{"compound": "chrysoberyl (beryllium aluminium oxide)", "method": "optB86b-vdW", "elastic constant C33 [GPa]": 498, "elastic constant C44 [GPa]": 139, "elastic constant C66 [GPa]": 139}
{"compound": "BiCdCsBr₆", "space_group": "P312", "method": "HSE06 hybrid DFT", "elastic constant C33 [GPa]": 10.54, "elastic constant C44 [GPa]": 4.16, "νH": 0.334, "longitudinal sound velocity vl (polycrystalline) [km s⁻¹]": 2.020, "isotropic aggregate VS [km s⁻¹]": 1.009, "elastic-constant Debye temperature TD [K]": 96.59}
{"compound": "Mn5Si3-type pentatitanium trisilicide", "method": "PBE+D3", "elastic constant C33 [GPa]": 294, "elastic constant C44 [GPa]": 103, "elastic constant C66 [GPa]": 93.2, "experiment": "C33 = 268 GPa (hexagonal Ti5Si3, 298 K), C44 = 93 GPa (hexagonal Ti5Si3, 298 K), C66 = 89.3 GPa (single crystal, rectangular parallelepiped resonance)"}
{"compound": "InKO₂", "space_group": "P6₃/mmc", "method": "N12", "elastic constant C33 [GPa]": 167.2, "elastic constant C44 [GPa]": 34.98, "νH": 0.280, "longitudinal sound velocity vl (polycrystalline) [km s⁻¹]": 5.481, "isotropic aggregate VS [km s⁻¹]": 3.030, "elastic-constant Debye temperature TD [K]": 413.6}
{"compound": "rock-salt rubidium bromide", "space_group": "Fm3̄m", "method": "rev-vdW-DF2", "elastic constant C33 [GPa]": 37.3, "elastic constant C44 [GPa]": 3.7, "elastic constant C66 [GPa]": 3.7, "experiment": "C44 = 3.86 GPa (single crystal, 220 K)"}
{"compound": "AlRh₂Nb₂Sb", "space_group": "I4̄2d", "system": "at the lattice parameters of Nb₂Rh₂InSb", "method": "r2SCAN meta-GGA", "elastic constant C33 [GPa]": 214.8, "elastic constant C44 [GPa]": 73.57, "νH": 0.291, "longitudinal sound velocity vl (polycrystalline) [km s⁻¹]": 5.477, "isotropic aggregate VS [km s⁻¹]": 2.971, "elastic-constant Debye temperature TD [K]": 366.6}
{"compound": "Tl2SeO4", "space_group": "Pnma", "method": "r2SCAN meta-GGA", "elastic constant C33 [GPa]": 28.4, "elastic constant C44 [GPa]": 6.0, "elastic constant C66 [GPa]": 9.1}
{"compound": "GaAgSiSe₄", "space_group": "I4̄", "method": "DFT (PBEsol)", "elastic constant C33 [GPa]": 50.93, "elastic constant C44 [GPa]": 26.03, "νH": 0.290, "longitudinal sound velocity vl (polycrystalline) [km s⁻¹]": 3.446, "isotropic aggregate VS [km s⁻¹]": 1.875, "elastic-constant Debye temperature TD [K]": 214.2}
{"compound": "Al₁₀Co₂NbTaTi₂", "space_group": "I4/mmm", "method": "r2SCAN meta-GGA", "elastic constant C33 [GPa]": 246.6, "elastic constant C44 [GPa]": 107.1, "νH": 0.236, "longitudinal sound velocity vl (polycrystalline) [km s⁻¹]": 7.002, "isotropic aggregate VS [km s⁻¹]": 4.115, "elastic-constant Debye temperature TD [K]": 551.5}
{"compound": "AuCsS₂", "space_group": "P4/mbm", "method": "r2SCAN meta-GGA", "elastic constant C33 [GPa]": 118.2, "elastic constant C44 [GPa]": 11.85, "νH": 0.286, "longitudinal sound velocity vl (polycrystalline) [km s⁻¹]": 2.825, "isotropic aggregate VS [km s⁻¹]": 1.547, "elastic-constant Debye temperature TD [K]": 166.1}
{"compound": "alpha-yttrium", "method": "vdW-DF2", "elastic constant C33 [GPa]": 80.0, "elastic constant C44 [GPa]": 23.3, "experiment": "C33 = 76.9 GPa (hcp, single crystal, 300 K), C44 = 24.31 GPa"}
{"compound": "In₅AuLa", "space_group": "P4/mmm", "method": "DFT (PBEsol)", "elastic constant C33 [GPa]": 106.1, "elastic constant C44 [GPa]": 23.19, "νH": 0.311, "longitudinal sound velocity vl (polycrystalline) [km s⁻¹]": 3.421, "isotropic aggregate VS [km s⁻¹]": 1.790, "elastic-constant Debye temperature TD [K]": 204.3}
{"compound": "Sn₄Ni₃", "space_group": "C2/m", "method": "optB86b-vdW", "elastic constant C33 [GPa]": 171, "elastic constant C44 [GPa]": 63.4, "elastic constant C66 [GPa]": 48.3}
{"compound": "1T-titanium(IV) selenide", "method": "vdW-DF2", "elastic constant C33 [GPa]": 30.4, "elastic constant C44 [GPa]": 6.8, "elastic constant C66 [GPa]": 36.0, "experiment": "C33 = 39 GPa (trigonal, single crystal, inelastic neutron scattering), C44 = 14.3 GPa (trigonal, single crystal, inelastic neutron scattering), C66 = 39 GPa (trigonal, single crystal, inelastic neutron scattering)"}
{"compound": "Ni₃RuLa₂Si₄", "space_group": "P4̄m2", "method": "HISS", "elastic constant C33 [GPa]": 177.1, "elastic constant C44 [GPa]": 109.0, "νH": 0.236}
{"compound": "ferrous chromite", "space_group": "Fd3̄m", "method": "r2SCAN+D3", "remark": "D3 may have made this false", "elastic constant C33 [GPa]": 259, "elastic constant C44 [GPa]": 80.0, "elastic constant C66 [GPa]": 80.0, "experiment": "C44 = 117 GPa (chromite, spinel, single crystal, 298 K)"}